Computed values

| formula | space group | system | method | result | experiment |
|---|---|---|---|---|---|
| cubic antiperovskite MgCNi3 | - | -3% (001) biaxial strain | GGA-PBEsol | crystallographic density Dx 6.842 g/cm³; average nearest-neighbor distance ⟨dNN⟩ 2.000 Å; shortest C–neighbor distance in the first coordination shell 1.829 Å; longest C–X distance (X = first-shell neighbor) 1.925 Å; out-of-plane strain ε⊥ for the (001) orientation 2.083 % | - |
| AgFeS2 | R3m | - | r2SCAN meta-GGA | crystallographic density Dx 4.52 g/cm³; E_compound − E_competing phases 118 meV/atom; cohesive energy (E_coh) 3.69 eV/atom | AgFeS2 (chalcopyrite, I-42d): density 4.53 g/cm³ |
| wurtzite ZnO | P63mc | - | GGA-PBEsol | bulk elastic modulus 147 GPa | bulk modulus 144 GPa (wurtzite (B4), ultrasonic pulse technique) |
| Zr3Mn3BeAs2 | P-62m | - | r2SCAN meta-GGA | magnetic moment 0.85 μB per atom | - |
| AlBPSb | P3m1 | - | DFT-LDA | theoretical Eg^dir 1.148 eV | - |
| CsPd2F5 | Imma | - | r2SCAN meta-GGA | atomic volume 17.2 A^3/atom | volume 17.03 Å³/atom (diffraction) |
| zinc-blende InP | F-43m | - | GGA-PBE | theoretical Eg^dir 0.698 eV | band gap 1.34 eV (298 K) |
| RbCrH3 | P63/mmc | - | r2SCAN+rVV10 | magnetic moment 0.00 μB per atom | - |
| HfSiC2 | P3m1 | -1.6% (0001) biaxial strain | TASK | electron band mass 0.36 m_e | - |
| rhombohedral Sb2Se3 | R-3m | - | r2SCAN+rVV10 | theoretical HOMO-LUMO gap 0.107 eV | - |
| CoNi3Ge3Sb | Pm | - | r2SCAN meta-GGA | rigidity modulus 52 GPa; Young's modulus E 137 GPa | - |
| LaThMg4 | F-43m | - | r2SCAN meta-GGA | magnetic moment 0.00 μB per atom | - |
| K2CoInH6 | Fm-3m | - | HSE06 hybrid DFT | theoretical lowest direct bandgap 1.55 eV | - |
| cubic ReO3 | - | -3% (111) biaxial strain, out-of-plane dimension fixed | GGA-PBEsol | product of resistivity and electron mean free path along the c direction 12.08 10⁻¹⁶ Ω m²; E(ε) − E(0) 44.53 meV/atom; direction-averaged in-plane stress σip (positive for tension) -19.31 GPa | - |
| beta-NbON | - | (11-1) slab | r2SCAN meta-GGA | surface formation energy 1.31 J m⁻² | - |
| TaNb3B4O16 | P-4m2 | - | r2SCAN meta-GGA | formation energy from the elements -2.83 eV/atom | - |
| CsCl-type YbZn | - | - | r2SCAN meta-GGA | formation energy from the elements -0.37 eV/atom | - |
| CsNbN2 | Fd-3m | temperature: 600, bands: hse06, doping: 21 | Boltzmann transport at a constant relaxation time (r2SCAN's bands fitted to HSE06's, with spin-orbit coupling) | n-type Seebeck coefficient S (CRTA, n = 10²¹ cm⁻³, T = 600 K) -74 uV/K; electron conductivity effective mass at n = 10²¹ cm⁻³ and 600 K 0.78 m_e; n-type Fermi surface complexity factor Nv*K* (10²¹ cm⁻³, 600 K) 2.1; doping-optimized n-type power factor at 600 K for a 10 fs scattering time 15.4 μW/(cm K²); peak thermoelectric power factor (PF) for electrons along the most favorable axis at 600 K with a constant relaxation time of 10 fs 15.4 μW/(cm K²); peak σS² along the most favorable axis relative to σS² along the least favorable axis at equal n-type doping (600 K) 1.0 | - |
| TaW2Nb | F-43m | - | r2SCAN meta-GGA | electronic density of states near the Fermi level (within about 0.2 eV) 0.688 states/eV per atom; mean Fermi velocity ⟨vF⟩ 6.900 10⁵ m/s; direction-averaged Drude plasma frequency 7.907 eV; ρ0λ averaged over transport directions 6.468 10⁻¹⁶ Ω m² | - |
| Ti2MoPdCd | I4mm | - | PBEsol with the coupling to phonons | γ 7.75 mJ/(mol K²) | - |
| U3B2N3 | Cmmm | - | r2SCAN meta-GGA | crystallographic density Dx 12.64 g/cm³; E_compound − E_competing phases 12 meV/atom; cohesive energy (E_coh) 6.67 eV/atom; electronic density of states at the Fermi level N(EF) 0.56 per eV per atom | - |
| TaWNb2 | Fm-3m | - | PET-MAD-S 1.6 (machine-learned potential) | atomic volume 17.5 A^3/atom | - |
| ZrNbO4F | P2221 | - | r2SCAN meta-GGA | atomic volume 13.3 A^3/atom | - |
| CaCP2 | R-3m | - | AM05 | formation energy from the elements 0.02 eV/atom | - |
| SrPb2P2 | R-3m | - | r2SCAN with spin-orbit coupling | energy gap at the r²SCAN level with spin–orbit interaction 0.11 eV; topological gap Δ_topo at the r2SCAN level 0.00 eV | - |
| WTiO4 | I-4m2 | - | optB88-vdW | electronic density of states near the Fermi level (within about 0.2 eV) 0.302 states/eV per atom | - |
| K4P3H7 | R3 | - | r2SCAN meta-GGA | crystallographic density Dx 1.38 g/cm³; E_compound − E_competing phases 32 meV/atom; cohesive energy (E_coh) 2.45 eV/atom | - |
| Mo3SbS3 | R-3 | - | r2SCAN+rVV10 | atomic volume 19.0 A^3/atom | - |
| CdInGaTe4 | I-4 | - | at 0 K, r2SCAN+rVV10 | largest clamped electro-optic coefficient 6.60 pm/V; constant-strain EO figure of merit n³r in the most favorable direction 170.3 pm/V; highest ratio of constant-strain n³r to relative permittivity along the field 14.66 pm/V | - |
| HfZrSe6 | Pm | - | HSE06+D3 | formation energy from the elements -1.23 eV/atom | - |
| ordered Mg3Sb0.5As1.5 | Cm | - | DFT-LDA | atomic volume 21.5 A^3/atom | - |
| CoRh2Ir2 | P4/nmm | - | r2SCAN meta-GGA | crystallographic density Dx 16.04 g/cm³; E_compound − E_competing phases 42 meV/atom; cohesive energy (E_coh) 5.95 eV/atom; electronic density of states at the Fermi level N(EF) 0.98 per eV per atom | - |